First-principles data

MgIn2GeO6 (R3, rhombohedral) / r2SCAN shifted to the HSE06 gap / onset of direct absorption at 1 per μm 4.20 eV / calculated onset above band gap 0.44 eV / onset of direct absorption at 10 per μm 4.87 eV / direct absorption at 589 nm 0.00 per μm / efficiency of an ideal solar cell 0.5 μm thick by direct absorption 0.1 %
La4BiSbS2 (P2/m, monoclinic) / r2SCAN+rVV10 / permittivity at 633 nm (ε1) 6.3 / permittivity at 633 nm (ε2) 5.4
Ca16Si17N34 (F-43m, cubic) / DFT-r2SCAN / hydrostatic bulk modulus 133 GPa
Ti3C2 (P-3m1, trigonal) / DFT (LDA) / volume 11.5 Å³ per atom
Ba3Sr4In4 (Immm, orthorhombic) / DFT-r2SCAN / shear modulus 7.9 GPa / Young's modulus 21.1 GPa / Poisson ratio 0.33 / density 4.34 g/cm³ / hydrostatic bulk modulus 19.9 GPa / universal anisotropy index 3.0
Zr9Mo4O3 (P63/mmc) / DFT-r2SCAN / mean phonon frequency (Zr) 169 cm-1 / mean phonon frequency (Mo) 176 cm-1 / mean phonon frequency (O) 392 cm-1
Ruddlesden–Popper Sr3V2O7, gap: own, wavelength: 248, period: 100, width: 30, height: 150 / Meep, on r2SCAN+U / wire grid's extinction ratio at 248 nm 19.5 dB / wire grid's transmittance at 248 nm 49 %
LiEu2(CN2)Br3 (Fd-3m, cubic) / DFT-r2SCAN / other spins edge below the valence band top 3.45 eV / other spins edge above the conduction band bottom 0.42 eV
Ga4Se3S (P6_3mc, hexagonal) / r2SCAN+rVV10 (remark: without LO-TO splitting) / highest zone-center phonon 334 cm⁻¹; vs measured: Ga4Se3S (alloy, P-6m2): highest zone-centre phonon = 324.9 cm⁻¹ (300 K, Raman scattering)
Pd8SbAs2 (C2/m) / DFT-r2SCAN / states at the Fermi level per eV per atom of its element (Pd 4d) 0.24 / states at the Fermi level per eV per atom of its element (Sb 5s) 0.081 / states at the Fermi level per eV per atom of its element (Sb 5p) 0.32 / states at the Fermi level per eV per atom of its element (As 4s) 0.045 / states at the Fermi level per eV per atom of its element (As 4p) 0.42
gamma-Ti3O5 (C2/c, monoclinic), O-site B (site 1 of 3), 1 in 20 / HSEsol / density of states within about 0.4 eV of the Fermi level 0.245 states/eV per atom
Cu2CdO4 (I4_1/a, tetragonal), +3% biaxial strain in the (001) plane, other dimensions held / MACE-MPA-0 (machine-learned potential) / energy relative to the unstrained cell 14.12 meV/atom / mean in-plane stress, positive in tension 6.265 GPa